r2SCAN+rVV10 predicts that Mg2TeI2 [R-3m] has an energy of formation of -1.1 eV per atom.
PBE0@PBE gives sodium indate [R-3m] a calculated smallest direct gap of 4.279 eV. In experiments on NaInO2 (R-3m), the band gap is 3.9 eV (powder).
GGA-PBE gives V3Ge [Pm-3n] (on the lattice of V3Sn) a density of states within about 0.2 eV of the Fermi level of 1.502 states/eV per atom.
r²SCAN predicts that Ni2Lu Laves phase [Fd-3m] has a Poisson's ratio (Hill average) of 0.318, a longitudinal speed of sound in a polycrystal of 4.438 km/s, a transverse speed of sound in a polycrystal of 2.293 km/s and an elastic Debye temperature of 314.9 K. Measurements on Ni2Lu (F-43m) find a Debye temperature of 278 K (polycrystal, calorimetric, Cp/T against T² below 4 K).
r²SCAN predicts that PtNiNb [Imm2] has a volume of 14 Å³ per atom.
GGA-PBE gives Mg3CdO4 [P3m1] (+5.4% shear strain between [0001] and [11-20]) a hole mass (harmonic mean over directions) of 1.197 m_e, an energy relative to the unstrained cell of 4.200 meV/atom and a shear stress of 1.869 GPa.
PET-MAD-S 1.6 (machine-learned potential) gives InAuLu6 [Pm-3] a lowest optical phonon at the zone centre (negative if imaginary) of 13.62 cm⁻¹.
GGA-PBE predicts that MgCrO2 [P2/c] has a density of 4.32 g/cm³, an energy above competing phases of 189 meV/atom and a cohesive energy of 4.97 eV/atom.
GGA-PBEsol gives a sheet of AlP a mean in-plane Young's modulus of the sheet of 56.15 N/m.
AM05 gives zinc-blende ZnSe [F-43m] (+0.75% biaxial strain in the (001) plane) a hole mass (harmonic mean over directions) of 0.232 m_e, an energy relative to the unstrained cell of 0.570 meV/atom and a mean in-plane stress, positive in tension of 0.508 GPa. Measurements on unstrained ZnSe (F-43m) find a hole mass of 0.6 m_e (density-of-states).
r²SCAN gives NaVO3 [R3c] a density of 3.78 g/cm³, an energy above competing phases of 64 meV/atom and a cohesive energy of 5.29 eV/atom. As measured, NaVO3 (β, metamunirite, Pnma) has a density of 2.877 g/cm³ (synthetic, specific gravity).
WC gives B2 GaRu [Pm-3m] a calculated band gap of 0.0 eV.
LDA predicts that a sheet of SnGeS2 [Pmc21] (2 layers) has a cleavage energy of 0.6 J/m².
GGA-PBEsol predicts that the (111) surface of elemental tin [Fm-3m] (16.4 Å film) has a work function of 4.1 eV. Experiment gives Sn (β (white tin), I41/amd) a work function of 4.3 eV (photoelectric).
HSE06@PBE gives the (110) surface of anatase hafnium dioxide [I41/amd] (4.2 Å film) a surface electron affinity of 2.1 eV. In experiments on HfO2 (phase not stated), the surface electron affinity is 2.7 eV.
r²SCAN predicts that BaNiSn2Sb [I4mm] has a phonon-limited resistivity at 300 K along the best direction in r2SCAN of 14.22 μΩ cm, a ratio of the highest to the lowest resistivity by direction in r2SCAN of 4.91, a phonon-limited resistivity at 77 K by Ziman's formula in r2SCAN of 3.79 μΩ cm, a rise of the phonon-limited resistivity with temperature at 300 K in r2SCAN of 0.348 % per K, a Drude lifetime of the electrons at 300 K in r2SCAN of 16.3 fs and a plasma energy in r2SCAN of 3.94 eV.
r2SCAN+rVV10 predicts that Rb2(OH)Br [P21/m] has a calculated least direct gap of 4.05 eV.
r²SCAN gives CaAl2Si2-type Mg2BaAs2 a net moment of 0.0 μB per atom.
GGA-PBE predicts that Gd2BaO2F4 [P-3m1] has a density of 6.49 g/cm³, an energy above competing phases of 56 meV/atom and a cohesive energy of 6.01 eV/atom.
GGA-PBEsol gives delta-TiCu [P4/mmm] an energy of formation of -0.1 eV per atom. In the lab, TiCu (P4/nmm) shows a formation enthalpy of -19.2 kJ/mol, or -0.0995 eV/atom (powder, high-temperature calorimetry).
GW (G0W0@LDA) gives cuprite (dicopper oxide) a calculated smallest direct gap of 1.404 eV. In experiments on it, the band gap is 2.1 eV (298 K).
HSE gives InBeCuS3 [P61] a calculated least direct gap of 2.26 eV.
HSE predicts that SnMg5Sb2 [R-3m] has a calculated least direct gap of 1.41 eV.
PET-OMAD-S (machine-learned potential) predicts that TaScC2 [R-3m] (remark: without LO-TO splitting) has a top optical phonon of 713 cm⁻¹.